DFT results

Within PBE+D3(BJ), cubic CaCl₂ (No. 225) is found to have a Voigt-Reuss-Hill Poisson ratio ν_VRH of 0.347, a v_L (polycrystal) of 4.990 km/s, a polycrystalline transverse sound velocity of 2.417 km/s and a Debye temperature (elastic) of 278.1 K.
Within GGA-PBEsol, cubic SnMg₂ (at 1.5 gigapascals) is found to have a Voigt-Reuss-Hill Poisson ratio ν_VRH of 0.248, a v_L (polycrystal) of 4.931 km/s, a polycrystalline transverse sound velocity of 2.854 km/s and a Debye temperature (elastic) of 323.8 K. When SnMg2 (Fm-3m) at ambient pressure is measured, the Debye temperature is 240 K (300 K).
Within GGA-PBEsol, zinc-blende CdSe (F-43m) is found to have a Voigt-Reuss-Hill Poisson ratio ν_VRH of 0.366, a v_L (polycrystal) of 3.591 km/s, a polycrystalline transverse sound velocity of 1.652 km/s and a Debye temperature (elastic) of 182.0 K. In experiments on CdSe (P63mc), the Poisson's ratio is 0.37, the longitudinal speed of sound is 3.57 km/s (single crystal, low temperature, resonant Brillouin scattering), the transverse speed of sound is 1.54 km/s (single crystal, 300 K, piezoelectrically active shear mode) and the Debye temperature is 180 K.
Within GGA-PBEsol, orthorhombic Mo₂NbTa (No. 35) is found to have a Voigt-Reuss-Hill Poisson ratio ν_VRH of 0.338, a v_L (polycrystal) of 5.422 km/s, a polycrystalline transverse sound velocity of 2.680 km/s and a Debye temperature (elastic) of 352.8 K.
Within GGA-PBEsol, cubic Zr₄CN₃ (No. 221) is found to have a Voigt-Reuss-Hill Poisson ratio ν_VRH of 0.226, a v_L (polycrystal) of 8.279 km/s, a polycrystalline transverse sound velocity of 4.925 km/s and a Debye temperature (elastic) of 708.7 K.
cubic PbY₃C (No. 221) was studied in GGA-PBEsol, where its Voigt-Reuss-Hill Poisson ratio ν_VRH equals 0.199, its v_L (polycrystal) equals 4.913 km/s, its polycrystalline transverse sound velocity equals 3.012 km/s and its Debye temperature (elastic) equals 348.6 K.
rock-salt CsH (Fm-3m) was studied in revTPSS, where its Voigt-Reuss-Hill Poisson ratio ν_VRH equals 0.288, its v_L (polycrystal) equals 2.641 km/s, its polycrystalline transverse sound velocity equals 1.440 km/s and its Debye temperature (elastic) equals 149.7 K.
Within GGA-PBEsol, diamond (C) (at 8 gigapascals) is found to have a Voigt-Reuss-Hill Poisson ratio ν_VRH of 0.090, a v_L (polycrystal) of 18.26 km/s, a polycrystalline transverse sound velocity of 12.26 km/s and a Debye temperature (elastic) of 2254 K. Measurements on C (diamond, Fd-3m) at ambient pressure find a Poisson's ratio of 0.07 (298 K), a longitudinal speed of sound of 18500 m/s, a transverse speed of sound of 12.3 km/s (derived from measured elastic constants) and a Debye temperature of 1860 K (approximate).
Within GGA-PBEsol, CsCl-type InY is found to have a Voigt-Reuss-Hill Poisson ratio ν_VRH of 0.336.
zinc-blende GaP (F-43m) was studied in GFN1-xTB (tight binding), where its Voigt-Reuss-Hill Poisson ratio ν_VRH equals 0.288, its v_L (polycrystal) equals 5.567 km/s, its polycrystalline transverse sound velocity equals 3.035 km/s and its Debye temperature (elastic) equals 356.7 K. As measured, GaP (F-43m) has a Poisson's ratio of 0.307 (zincblende), a longitudinal speed of sound of 6.32 km/s (298 K), a transverse speed of sound of 3.75 km/s and a Debye temperature of 446 K (300 K).
GaSb (at 2 gigapascals) was studied in GGA-PBEsol, where its Voigt-Reuss-Hill Poisson ratio ν_VRH equals 0.274, its v_L (polycrystal) equals 4.263 km/s, its polycrystalline transverse sound velocity equals 2.380 km/s and its Debye temperature (elastic) equals 261.2 K. As measured, GaSb (F-43m) at ambient pressure has a Poisson's ratio of 0.248 (isotropic average of measured elastic constants), a longitudinal speed of sound of 4.26 km/s (298 K) and a transverse speed of sound of 2.52 km/s. As measured, GaSb (zincblende, F-43m) at ambient pressure has a Debye temperature of 266 K (300 K).
Within GGA-PBEsol, cubic K₂S (No. 225) (at 6 gigapascals) is found to have a Voigt-Reuss-Hill Poisson ratio ν_VRH of 0.412, a v_L (polycrystal) of 4.958 km/s, a polycrystalline transverse sound velocity of 1.914 km/s and a Debye temperature (elastic) of 215.6 K.
Within GGA-PBEsol, rock-salt BaTe (Fm-3m) is found to have a Voigt-Reuss-Hill Poisson ratio ν_VRH of 0.263, a v_L (polycrystal) of 3.272 km/s, a polycrystalline transverse sound velocity of 1.855 km/s and a Debye temperature (elastic) of 176.6 K.
NbMo3 (Cmmm) was studied in GGA-PBEsol, where its Voigt-Reuss-Hill Poisson ratio ν_VRH equals 0.312, its v_L (polycrystal) equals 6.329 km/s, its polycrystalline transverse sound velocity equals 3.309 km/s and its Debye temperature (elastic) equals 439.1 K.
Si (at 8 gigapascals) was studied in GGA-PBE, where its Voigt-Reuss-Hill Poisson ratio ν_VRH equals 0.274, its v_L (polycrystal) equals 9.180 km/s, its polycrystalline transverse sound velocity equals 5.119 km/s and its Debye temperature (elastic) equals 636.6 K. In the lab, Si (Fd-3m) at ambient pressure shows a Poisson's ratio of 0.23 (substrate, approximate), a longitudinal speed of sound of 8.97 km/s, a transverse speed of sound of 5.34 km/s and a Debye temperature of 645 K (compiled low-temperature limit).
cubic Cs₂GeF₆ (No. 225) was studied in GGA-PBEsol, where its Voigt-Reuss-Hill Poisson ratio ν_VRH equals 0.327, its v_L (polycrystal) equals 2.485 km/s, its polycrystalline transverse sound velocity equals 1.260 km/s and its Debye temperature (elastic) equals 155.3 K.
Within GGA-PBEsol, cubic PbAuY (No. 216) is found to have a Voigt-Reuss-Hill Poisson ratio ν_VRH of 0.298, a v_L (polycrystal) of 3.514 km/s, a polycrystalline transverse sound velocity of 1.884 km/s and a Debye temperature (elastic) of 212.9 K.
Within AM05, FeSi-type OsSi is found to have a Voigt-Reuss-Hill Poisson ratio ν_VRH of 0.327.
Within r²SCAN, Ta3HfC4 (Pm-3m) is found to have a Voigt-Reuss-Hill Poisson ratio ν_VRH of 0.199, a v_L (polycrystal) of 6.730 km/s, a polycrystalline transverse sound velocity of 4.124 km/s and a Debye temperature (elastic) of 602.4 K.
Within GGA-PBEsol, zinc-blende BeSe (F-43m) (at 12 GPa) is found to have a Voigt-Reuss-Hill Poisson ratio ν_VRH of 0.289, a v_L (polycrystal) of 6.490 km/s, a polycrystalline transverse sound velocity of 3.538 km/s and a Debye temperature (elastic) of 476.7 K.
Within PET-OMAD-S (machine-learned potential), Li (Fm-3m) is found to have a Voigt-Reuss-Hill Poisson ratio ν_VRH of 0.294. As measured, Li (bcc, Im-3m) has a Poisson's ratio of 0.36 (298 K).